## monoclinic barium tin lead oxide Ba2SnPbO6 in C2/m, #12
r2SCAN results
atomic volume: 14.9 Å^3/atom

## monoclinic La-Al-Sn compound La3AlSn3 in C2/m, #12
r2SCAN results
atomic volume: 29.6 Å^3/atom

## triclinic aluminum tin oxide Al2Sn2O5 in P-1, #2
r²SCAN+rVV10 results
atomic volume: 12.4 Å^3/atom

## scheelite-type MoCaO4 in I4_1/a, #88
PBEsol results
atomic volume: 12.8 Å^3/atom
measured: volume = 12.99 Å³/atom (298 K, diffraction)

## orthorhombic scandium chloride ScCl3 in Pmmn, #59
rev-vdW-DF2 results
atomic volume: 24.9 Å^3/atom
measured: ScCl3 (R-3): volume = 26.11 Å³/atom (293 K, diffraction)

## orthorhombic Al2In2NP3 in Pmm2, #25, under uniaxial strain of +1.5% in the [010] direction
HISS results
atomic volume: 19.7 Å^3/atom

## tetragonal Sr-Ca-Mg compound Sr12Ca3Mg in P4/mmm, #123
r2SCAN results
atomic volume: 51.4 Å^3/atom

## tetragonal ytterbium nickel germanide YbNi2Ge2 in I4/mmm, #139, under uniaxial strain of +3% in the [001] direction
SevenNet-0 (machine-learned potential) results
atomic volume: 16.3 Å^3/atom

## orthorhombic Mn-Fe-Pt-Pd compound MnFePtPd in Imm2, #44
PBEsol results
atomic volume: 13.5 Å^3/atom

## HgSnSe in Cmme, at 1.5 GPa
HSE06 results
atomic volume: 26.4 Å^3/atom

## tetragonal lead chloride PbCl4 in I-42m, #121, under 6 GPa pressure
sX-LDA results
atomic volume: 22.7 Å^3/atom
measured: PbCl4 (C2/c) at ambient pressure: volume = 30.40 Å³/atom (150 K, diffraction)

## orthorhombic SiSeS in Pmmn, #59
r²SCAN+rVV10 results
atomic volume: 22.7 Å^3/atom

## cubic thallium rubidium mercury telluride TlRbHgTe in F-43m, #216
WC results
atomic volume: 33.5 Å^3/atom

## tetragonal iron arsenide FeAs in I4_1md, #109
r²SCAN+rVV10 results
atomic volume: 14.6 Å^3/atom
measured: FeAs (Pnma): volume = 13.81 Å³/atom (diffraction)

## cubic calcium indium oxide CaIn2O4 in Fd-3m, #227
r2SCAN results
atomic volume: 14.3 Å^3/atom

## monoclinic sodium calcium hafnium selenide Na2CaHfSe4 in P2/m, #10
r2SCAN results
atomic volume: 24.4 Å^3/atom

## cubic Al4As3N in Pm-3m, #221
PBEsol results
atomic volume: 16.0 Å^3/atom

## LiCu2TaS4 in P-42m
SevenNet-0 (machine-learned potential) results
atomic volume: 23.4 Å^3/atom

## BaCu4Ga2 in I4/mcm
r2SCAN results
atomic volume: 17.1 Å^3/atom

## tetragonal indium gallium phosphide In3GaP4 in P-4m2, #115
PET-OMAD-S (machine-learned potential) results
atomic volume: 24.0 Å^3/atom

## tetragonal Sr-Ag-Au-Bi compound Sr2AgAuBi2 in P-4m2, #115
PET-OMat-S (machine-learned potential) results
atomic volume: 31.1 Å^3/atom

## monoclinic thallium ruthenium oxide TlRuO4 in P2_1/c, #14
r2SCAN results
atomic volume: 12.3 Å^3/atom

## tetragonal indium bismuth sulfide In4BiS3 in I4/mmm, #139, under 1.5 GPa pressure
PET-OMAD-S (machine-learned potential) results
atomic volume: 23.3 Å^3/atom

## hexagonal Y-Al compound Y5Al3 in P6_3/mcm, #193
r2SCAN results
atomic volume: 27.7 Å^3/atom

## FeSb2O4 in P42/m
r²SCAN+U results
atomic volume: 16.8 Å^3/atom
measured: FeSb2O4 (P42/mbc): volume = 15.58 Å³/atom (diffraction)

## cubic Nb-Ni compound NbNi3 in Pm-3m, #221
MACE-MPA-0 (machine-learned potential) results
atomic volume: 12.6 Å^3/atom
measured: NbNi3 (Pmmn): volume = 12.32 Å³/atom (diffraction)

## ilmenite-type LiAsO3
HSE06 results
atomic volume: 9.5 Å^3/atom
measured: volume = 9.48 Å³/atom (diffraction)

## Sc5FeTe4 in I4/m, at 0.5 GPa
r2SCAN results
atomic volume: 24.6 Å^3/atom

## monoclinic Pb6PoSe5 in C2/m, #12
r²SCAN+rVV10 results
atomic volume: 30.1 Å^3/atom

## cubic lithium copper silicide LiCu2Si in Fm-3m, #225, under 10 GPa pressure
PET-OMAD-S (machine-learned potential) results
atomic volume: 10.6 Å^3/atom
measured: LiCu2Si (Fm-3m) at ambient pressure: volume = 12.04 Å³/atom (diffraction)

## orthorhombic AlCd2PN4 in Pmn2_1, #31
PBEsol results
atomic volume: 12.0 Å^3/atom

## tetragonal Ru-Ag-Sn compound RuAgSn4 in I4/mcm, #140
r2SCAN results
atomic volume: 21.4 Å^3/atom